Simulation summary

r2SCAN meta-GGA predicts that BaSrB2O5 [P21/c] has a mean Bader charge (Ba) of 1.65 e, a mean Bader charge (Sr) of 1.65 e, a mean Bader charge (B) of 2.40 e and a mean Bader charge (O) of -1.62 e. r2SCAN meta-GGA gives Ta$_{3}$Ge [P4$_{2}$/n] (T/K = 600) (remark: metallic, and in good metals electrons carry most of the heat; the lattice part leaves out scattering by electrons, so may be too high) a lattice thermal conductivity of 3.6 W/(m K), an isotopically pure lattice thermal conductivity of 3.6 W/(m K), a lattice thermal conductivity in 100 nm grains of 2.5 W/(m K), a lattice thermal diffusivity of 1.5 mm²/s, an isochoric heat capacity of 2.37 MJ/(m³ K) and a heat capacity weighted anharmonic linewidth percent of frequency of 1.1. r2SCAN shifted to the HSE06 gap gives NaMgH3 [Pnma] a refractive index at long wavelengths of 1.79, an electronic permittivity of 3.19, a refractive index at 589 nm of 1.84, a birefringence at long wavelengths of 0.001, a birefringence at 589 nm of 0.001 and a Abbe number of 23. r2SCAN+SOC predicts that aluminum phosphite [P6$_{3}$/m] has a r2SCAN gap with the coupling of 7.27 eV. r2SCAN+rVV10 with HSE06 band edges gives P42/mnm MnF2(100) on Pm-3m BaSnO3(110) a valence offset (film less substrate) of 0.703 eV and a conduction offset (film less substrate) of 2.94 eV. r2SCAN meta-GGA predicts that GdPd$_{2}$In [Fm-3m] has an interband ε2 (0.5 eV) of 88, an interband ε2 (0.75 eV) of 52, an interband ε2 (1 eV) of 23, an interband ε2 (1.25 eV) of 10, an interband ε2 (1.5 eV) of 5.6 and an interband ε2 (2 eV) of 4.3. r2SCAN meta-GGA gives CuTi(PO$_{4}$)$_{2}$ [P2$_{1}$/m] an energy above hull of 25 meV/atom, a cohesive energy of 5.53 eV/atom and a density of 3.55 g/cm³. r2SCAN+rVV10 gives BiSbO4 [P21/c] a net magnetic moment of 0.0 μB per atom. r2SCAN meta-GGA gives HfZr$_{2}$Ir$_{2}$CuAl$_{3}$ [Amm2] an electrons per atom (filled shells, Cu 3d) of 9.7, a band centre from the Fermi level (filled shells, Cu 3d) of -4.16 eV, an electrons per atom (filled shells, Al 3p) of 2.4 and a band centre from the Fermi level (filled shells, Al 3p) of -3.30 eV. r2SCAN+rVV10 predicts that rhombohedral Bi2Se3 [R-3m] has a volume of 29 Å³ per atom. Experiment gives Bi2Se3 (R-3m) a volume of 28.38 Å³/atom (diffraction). r2SCAN meta-GGA predicts that CoRh$_{3}$Zn$_{2}$ [P4/mmm] has a plasma frequency of 5.39 eV, a rms Fermi velocity of 5.70 ×10⁵ m/s, a resistivity times mean free path of 11.4 ×10⁻¹⁶ Ω m², a lowest plasma frequency of 4.76 eV, a highest plasma frequency of 5.67 eV and a resistivity times mean free path along best axis of 9.86 ×10⁻¹⁶ Ω m². r2SCAN shifted to the HSE06 gap predicts that SrCuW$_{2}$O$_{8}$ [P-1] has a refractive index at long wavelengths of 2.00, an electronic permittivity of 4.01, a refractive index at 589 nm of 2.05, a birefringence at long wavelengths of 0.195, a birefringence at 589 nm of 0.226 and a Abbe number of 26. r2SCAN+rVV10 with HSE06 band edges gives the Au(100)/1L MoSSe (S side down) contact (remark: this method failed a lab check: a barrier's change between two contacts, against spectra) an electron barrier of 0.516 eV and a hole barrier of 1.431 eV. r2SCAN+rVV10 with HSE06 band edges predicts that an interstitial hydrogen atom ($\mathrm{H_{i}}$) in chalcopyrite silver gallium selenide has a transition level above valence band (+1/-1) of 1.15 eV and a transition level below conduction band (+1/-1) of 0.29 eV. DFT (PBEsol) predicts that α-Ti$_{3}$C$_{2}$Si has a resistivity from phonons at 300 K (in the basal plane) of 14.12 μΩ cm, a resistivity from phonons at 300 K (along c) of 19.43 μΩ cm, an electron-phonon coupling constant λ of 0.282 and an electrons' mean free path at 300 K of 10.98 nm. Experimentally, it has a resistivity of 22 μΩ cm (295 K) and a resistivity of 22 μΩ cm. r2SCAN meta-GGA predicts that Ru4Ni3PdP4 [P-43m] (remark: doubtful) has a density of states within about 0.4 eV of the Fermi level of 0.509 states/eV per atom. r2SCAN meta-GGA predicts that the arsenic-nitrogen pair ($\mathrm{As_{Si}}$–$\mathrm{N_{i}}$) in 4H-silicon carbide (remark: N_i can rearrange into a lower defect) has a binding energy (positive if they attract) (As_Si(+1) + N_i(+1) → As_Si–N_i(+2)) of -0.55 eV, a binding energy (positive if they attract) (As_Si(+1) + N_i(0) → As_Si–N_i(+1)) of 0.12 eV and a binding energy (positive if they attract) (As_Si(+1) + N_i(-1) → As_Si–N_i(0)) of 0.52 eV. r2SCAN+rVV10 predicts that the Nb$_{5}$B$_{6}$(010) [Cmmm]/MgTe$_{2}$(100) [Pa-3] interface (remark: this method failed a lab check: work of separation) has a work of separation of 2.54 J/m². r2SCAN+rVV10 predicts that indium [Cmce] has a formation energy of 0.0 eV per atom. r2SCAN+rVV10 gives PtIn6Bi2 [P-62m] a plasma frequency of 5.01 eV, a rms Fermi velocity of 7.89 ×10⁵ m/s, a resistivity times mean free path of 16.2 ×10⁻¹⁶ Ω m², a lowest plasma frequency of 4.43 eV, a highest plasma frequency of 5.28 eV and a resistivity times mean free path along best axis of 14.7 ×10⁻¹⁶ Ω m². r2SCAN+rVV10 predicts that RuAl(110) on YOF(0001) (rhombohedral oxyfluoride structure) has a spacing of 2.23 Å. r2SCAN+rVV10 gives RbKTeSe$_{4}$ [Cm] an electron density of states mass of 1.5 m_e, an effective density of conduction states at 300 K of 4.8e+19 per cm³, a distance to the next conduction band of 0.64 eV, a hole mass of 0.62 m_e, a hole density of states mass of 0.84 m_e and an effective density of valence states at 300 K of 1.9e+19 per cm³. r2SCAN meta-GGA gives SrNiSn3 [Pmn21] an absorption of a small sphere in water (400 to 700 nm) of 14 μm²/μm³ and an absorption of a small sphere in water (700 to 1350 nm) of 4.0 μm²/μm³. r2SCAN meta-GGA gives GaAl$_{3}$AsSb$_{3}$ [Amm2] a volume of 28 Å³ per atom. r2SCAN meta-GGA gives Li$_{2}$MnZrS$_{4}$ [P2/m] an energy above hull of 30 meV/atom, a cohesive energy of 4.54 eV/atom and a density of 3.35 g/cm³. r2SCAN meta-GGA gives gamma2-AuZn$_{3}$ a plasma frequency of 4.73 eV, a rms Fermi velocity of 6.79 ×10⁵ m/s and a resistivity times mean free path of 17.1 ×10⁻¹⁶ Ω m². HSE06 hybrid DFT gives migration of the iron interstitial in α-quartz silica (singly positive, unpaired electrons: 3) a migration barrier (along [0 0 1]) of 0.13 eV. r2SCAN meta-GGA predicts that monoclinic RbK5H6 [C2/m, #12] has a distance to the next valence band of 0.00 eV. r2SCAN+rVV10 gives KZnNpSe$_{3}$ [Cmcm] a hole mass (along a) of 0.29 m_e, a hole mass (along b) of 8.5 m_e and a hole mass (along c) of 19 m_e. r2SCAN+DMFT at 600 K with a fixed double counting predicts that Co$_{3}$GaGe$_{2}$ [P6/mmm] (double counting: fixed, bands: r2scan, kelvin: 600) has a magnetic ions' share of the states at the poorer edge of the gap by DMFT, taken as 0 if there is no gap or a wide band sets it of 0.00 %. HSE06 hybrid DFT gives Ba$_{2}$SmInSe$_{5}$ [Cmc2$_{1}$] (remark: 4f levels left out) a calculated band gap of 2.0 eV. r2SCAN meta-GGA predicts that the (131) surface of La3AlS6 [Cmc21] has a surface energy of 0.6 J/m².